Task: estimate the HSE06 hybrid DFT result for cubic VNaCs2Cl6 (Fm-3m, No. 225).
Answer: calculated minimum direct band gap 3.09 eV
In experiments on VNaCs2Cl6 (Fm-3m), the band gap is 2.64 eV (optical absorption).

Task: estimate the HLE16 result for rhombohedral ordered Cd0.6Zn0.4Se0.4Te0.6 (R3m, No. 160).
Answer: calculated lowest direct band-gap energy E_dir 1.230 eV

Q: What does r2SCAN+U give for the monoclinic VTaO4 (001) surface (P2/c, No. 13) (top layer 2 O, then TaV, from the bulk band edges)?
A: The E_vac − E_VBM is 5.9 eV.

Q: What does r2SCAN meta-GGA give for the (010) surface of BaPtCd2 (Cmcm) (ending in Ba over 2 Cd)?
A: The WF is 2.2 eV.

Task: estimate the r2SCAN+rVV10 result for tetragonal SbF5 (I4/m, No. 87).
Answer: bulk modulus K 32 GPa

Q: What does r2SCAN with HSE06 band edges give for a missing Sr atom (V_Sr) in trigonal MgSr2BaSi2O8 (P-3m1, No. 164) (remark: further charges may be stable)?
A: The FWHM at 300 K of the luminescence from electron capture by a centre of charge -1 is 0.84 eV.

Task: estimate the HSE06 hybrid DFT result for a W-on-Ge substitution (W_Ge) in amorphous O-Ge (33.3 at.% Ge, balance O) (⟨…⟩ over sites) (remark: this method missed its lab check; a learned potential made the glass).
Answer: vertical (Franck–Condon) -1 → 0 transition level above the VBM 3.52 eV and vertical charge transition level below the CBM, charge -1 to 0 1.69 eV

Task: estimate the r2SCAN meta-GGA result for tetragonal BeAg3F5 (I4/mcm, No. 140).
Answer: K/G 5.04, longitudinal sound velocity vL 3.79 km/s, transverse sound velocity 1.50 km/s, average speed of sound 1.70 km/s, Debye temp. 218 K and amorphous limit of the lattice thermal conductivity 0.70 W/(m·K)

Q: What does r2SCAN+U give for orthorhombic Co2BaO4 (Pmmn, No. 59)?
A: The me* is 1.10 mₑ.

Task: estimate the r2SCAN meta-GGA result for CuAl2-type NiTa2.
Answer: reflectance at a wavelength of 450 nm 51 %, reflectance at a wavelength of 550 nm 58 %, reflectance at a wavelength of 633 nm 59 % and reflectance at a wavelength of 650 nm 59 %

Task: estimate the r2SCAN+SOC result for monoclinic ordered ZrSe0.5S0.5 (Pc, No. 7).
Answer: volume 19 Å³/atom

Task: estimate the r2SCAN+U+rVV10 result for CsNiBr3 (P63/mmc).
Answer: bulk modulus K 20 GPa

Q: What does r2SCAN meta-GGA give for Sc3Mo2Si3 (P63/mcm)?
A: The unscreened free-electron (Drude) plasma energy is 2.19 eV, the lowest bare plasma energy over all polarisations is 1.97 eV, the lowest bulk plasmon energy is 17.86 eV, the absorptance averaged over the solar spectrum in the opaque limit is 45 %, the fraction of daylight transmitted by a 10-nm-thick film is 23 % and the width of the hyperbolic region is 0.00 eV.

Q: What does HSE06 hybrid DFT give for tetragonal AlCuSiSe4 (I-4, No. 82)?
A: The calculated energy gap is 3.1 eV.

Task: estimate the PET-OMAD-S (machine-learned potential) result for rhombohedral ordered Mg0.5Cd0.5S0.5Se0.5 (R3m, No. 160) (ε_biax = -0.75% in the (0001) plane).
Answer: orientation-averaged phonon thermal conductivity at 300 K 7.396 W/(m·K), in-plane (⊥ c) lattice thermal conductivity at 300 K 8.139 W/(m·K), lattice thermal conductivity κL along c at 300 K 5.910 W/(m·K) and lattice thermal conductivity (κxx + κyy + κzz)/3 at 300 K with one isotope per element 7.590 W/(m·K)

Q: What does r2SCAN meta-GGA give for tetragonal CdBeGe2As4 (I-4, No. 82)?
A: The calculated lowest direct band-gap energy E_dir is 0.721 eV.

Q: What does optB86b-vdW give for trigonal HgAs (P-3m1, No. 164) (remark: with spin-orbit coupling)?
A: The formation energy with respect to competing phases is 61 meV per atom.

Q: What does r2SCAN meta-GGA give for the cubic Pt16Re3Ti13N6 (100) surface (Pm-3m, No. 221) (alternative slab cut)?
A: The surface energy γ is 2.2 J/m^2.

Q: What does r2SCAN+rVV10 give for monoclinic C28H24N2O2S (C2, No. 5)?
A: The elastic stiffness C46 is 0.9 GPa.

Task: estimate the r2SCAN meta-GGA result for rhombohedral AlRh4Ti2Y (R-3m, No. 166).
Answer: electric field gradient Vzz at Y 0.27 ×10²¹ V/m², Y-site field-gradient asymmetry parameter 0.00, electric field gradient Vzz at Ti 2.99 ×10²¹ V/m², Ti-site field-gradient asymmetry parameter 0.00, absolute value of eQV_zz/h at the titanium nucleus 17.8 MHz and highest NQR transition frequency for Ti 3.82 MHz

Task: estimate the r2SCAN+D3(BJ) result for a vanadium-on-Nb substitution in trigonal MoWNbS6 (P3m1, No. 156) (1/4 substitution).
Answer: DOS within ~0.4 eV of EF 0.152 states/eV per atom, spin polarization around the Fermi energy -6.85 %, total spin moment per cell 2.192 μB and highest spin magnetic moment among all atomic sites 1.298 μB

Task: estimate the r2SCAN meta-GGA result for cubic ZnY4Sb (F-43m, No. 216).
Answer: magnitude of the Y spin magnetic moment with spin-orbit coupling 0.13 μB and total spin moment M_spin with spin–orbit coupling (SOC) 1.18 μB per formula unit

Q: What does HSE06 hybrid DFT give for Co substituting for Zn in ilmenite-type ZnSnO3 (R-3) (1 in 8) (remark: doubtful)?
A: The calculated largest spacing between adjacent energy levels near the Fermi level is 2.451 eV.
As measured, undoped ZnSnO3 (R-3) has a band gap of 3.7 eV (powder, optical absorption).

Q: What does r2SCAN + spin-orbit coupling give for orthorhombic MgLi4N3H3 (Imm2, No. 44)?
A: The valence-band spin splitting Δv is 0.00 meV and the spin splitting of the conduction band is 0.00 meV.

Q: What does r2SCAN+U give for LiNbO3-type ScFeO3 (at 600 kelvin)?
A: The intragranular κ_lat along the a axis (grain size 100 nm) is 4.6 W/(m·K), the lattice contribution to the thermal conductivity along b within one grain of size 100 nm is 4.6 W/(m·K) and the c-axis κph within one 100 nm crystallite is 4.4 W/(m·K).

Q: What does vdW-DF-cx give for alpha-Ti?
A: The shear modulus of a randomly oriented polycrystal is 47.6 GPa, the E (polycrystalline average) is 126 GPa, the ν_iso is 0.324, the C11 is 185 GPa, the C12 is 86.7 GPa and the C13 is 82.4 GPa.
When it is measured, the shear modulus is 44.8 GPa (polycrystal, 298 K), the Young's modulus is 116 GPa (ultrasonic pulse-echo), the Poisson's ratio is 0.34 (>99% pure), the C11 is 162 GPa (hexagonal, single crystal, 298 K), the C12 is 90 GPa (single crystal) and the C13 is 67.16 GPa (hcp, single crystal, 298 K).

Q: What does r2SCAN meta-GGA give for orthorhombic Zn2MgO3 (Cmc2_1, No. 36)?
A: The density ρ is 4.75 g/cm^3, the formation energy with respect to competing phases is 34 meV per atom and the energy of cohesion is 4.23 eV/atom.

Q: What does HSE06 hybrid DFT give for Zr4Mo (I4/m) (on the lattice of Ti4Mo)?
A: The DOS within ~0.2 eV of EF is 0.830 states/eV per atom.

Task: estimate the PET-MAD-S 1.6 (machine-learned potential) result for SrCaLi2P2 (P-3m1).
Answer: wavenumber of the lowest-lying optical phonon at the Brillouin zone centre (negative if imaginary) 111.2 1/cm

Task: estimate the r2SCAN + spin-orbit coupling result for mobile electrons in cubic PtErSb (F-43m, No. 216) (remark: The undoped crystal's own electrons and holes change the coefficient by 10 μV/K or more up to 10¹⁸ per cm³ at 600 K and up to 10¹⁹ at 900 K, and the second set's often at heavier doping and lower temperature too. Those values hang on the gap, and on giving electrons and holes the same relaxation time. In the DFT code and without spin-orbit coupling, HSE06 gives these bands a gap of 0.67 eV).
Answer: peak thermoelectric power factor per relaxation time at 300 K for a thermopower magnitude of 100 μV/K or more 22 ×10¹⁰ W/(m K² s)

Task: estimate the r2SCAN meta-GGA result for YPd3 (I4/mmm).
Answer: interband part of Im ε(ω) at a photon energy of 0.5 eV 22, interband part of Im ε(ω) at a photon energy of 0.75 eV 15, interband part of Im ε(ω) at a photon energy of 1 eV 14, interband part of Im ε(ω) at a photon energy of 1.25 eV 23, interband part of Im ε(ω) at a photon energy of 1.5 eV 17 and interband part of Im ε(ω) at a photon energy of 2 eV 20

Q: What does r2SCAN+U give for the double perovskite WNiBa2O6 (100) surface (top layer half a plane of Ba, then O)?
A: The E − E_VBM of occupied surface states is 0.18 eV, the energy of the lowest unoccupied surface state below the CBM is 0.68 eV and the directionally averaged tensile surface stress is 2.5 N/m.